Computed values

r²SCAN+D4 predicts that C4O6 in P21/c, monoclinic has a calculated electronic band gap of 4.1 eV.

HSE predicts that Be3Sc2SiC4 in P-3m1, trigonal has a calculated electronic band gap of 0.4 eV.

HSE predicts that Zn3PrP3 in P63/mmc, hexagonal (remark: 4f levels left out) has a calculated electronic band gap of 0.5 eV.

HSE gives MgVGe in P4/nmm (at 6 GPa) a calculated electronic band gap of 0.0 eV.

HSE predicts that Sn2MgPbLi2O8 in P43212, tetragonal has a calculated electronic band gap of 3.5 eV.

GGA-PBEsol predicts that Al2Tl4MgCa2 in P1, triclinic has a calculated electronic band gap of 0.0 eV.

r²SCAN predicts that RuCo3Sc2 in R-3m, rhombohedral (nonmagnetic calculation) has a calculated electronic band gap of 0.0 eV.

Measurements on unstrained Co2MnGe (L21 Heusler, Fm-3m) find a band gap of 0 eV (metallic, no gap). HSE gives Heusler Co2MnGe (-0.8% biaxial strain parallel to (001)) a calculated electronic band gap of 0.0 eV.

DD-PBE0 predicts that MgHgTe2 in Pmn21 (at 3 GPa) has a calculated electronic band gap of 1.5 eV.

HSE predicts that Na2Ti9O19 in C2/m has a calculated electronic band gap of 3.8 eV.

r²SCAN+rVV10 gives SnLa4PSe2 in P2/m, monoclinic a calculated electronic band gap of 0.0 eV.

HSE gives BiInCd2O6 in R3, rhombohedral a calculated electronic band gap of 1.4 eV.

OFR2 predicts that Zr2HfSiO8 in I-42m, tetragonal (under 20 GPa pressure) has a calculated electronic band gap of 4.3 eV.

rev-vdW-DF2 gives PdTeO3 in P21/m, monoclinic (+2% biaxial strain parallel to (001)) a calculated electronic band gap of 0.7 eV.

HSE gives InCsO2 in I-42d, tetragonal a calculated electronic band gap of 3.4 eV.

DD-PBE0 gives ZnMgGeSe3S in P1, triclinic a calculated electronic band gap of 2.7 eV.

r²SCAN predicts that Sn2Ru2LaSc in P4mm, tetragonal has a calculated electronic band gap of 0.0 eV.

Measurements on unstrained GaTe (C2/m) find a band gap of 1.66 eV (298 K). HISS gives NaCl-type gallium telluride (sheared by +6.75% between the [001] and [110] axes) a calculated electronic band gap of 0.0 eV.

Measurements on Ga3P2Sb (alloy, F-43m) find a band gap of 1.65 eV (film). GLLB-SC predicts that Ga3P2Sb in I-4m2 (at 1.5 GPa) has a calculated electronic band gap of 1.0 eV.

WC gives Nb3W5 in C2 a calculated electronic band gap of 0.0 eV.

QSGW with the vertex predicts that monazite-type strontium selenate (using the r²SCAN-relaxed structure) has a calculated electronic band gap of 8.3 eV.

HSE gives SnAuAs in C2, monoclinic a calculated electronic band gap of 0.2 eV.

HSE predicts that the In5YCa4 (110) surface in P4/mmm, tetragonal (d_slab = 10.7 Å) has a calculated electronic band gap of 0.0 eV.

MS2 gives PbZnTe2 in P3m1 (on the lattice of HgZnTe2) a calculated electronic band gap of 0.0 eV.

HSE gives a disordered solid solution of (Zn0.75Mg0.25)2PN3 in Cmc21, orthorhombic a calculated electronic band gap of 4.4 eV.

r²SCAN+rVV10 gives BaCsSb in Pnma, orthorhombic a calculated electronic band gap of 1.6 eV.

HSE gives ZnAgF6 in R-3, rhombohedral a calculated electronic band gap of 1.5 eV.

HSE predicts that Na2Al2O7B2 in P-31c, trigonal has a calculated electronic band gap of 6.1 eV.

r²SCAN gives Al2Ba3O5F2 in I4/mmm, tetragonal a calculated electronic band gap of 3.7 eV.

As measured, SnSe (orthorhombic distorted rocksalt) has a band gap of 0.9 eV. rev-vdW-DF2 gives tin selenide in Fmm2, orthorhombic a calculated electronic band gap of 0.0 eV.

HSE predicts that ordered RbMg0.5Hg0.5F3 in Fm-3m, cubic has a calculated electronic band gap of 5.2 eV.

HSE predicts that CaRbPO4 in P21/m, monoclinic has a calculated electronic band gap of 6.8 eV.